| formula | volume of the unit cell [Å³], experimental |
|---|---|
| Eu2B4Rh5 (Fmmm, 44 atoms per cell, diffraction) | 611.8 |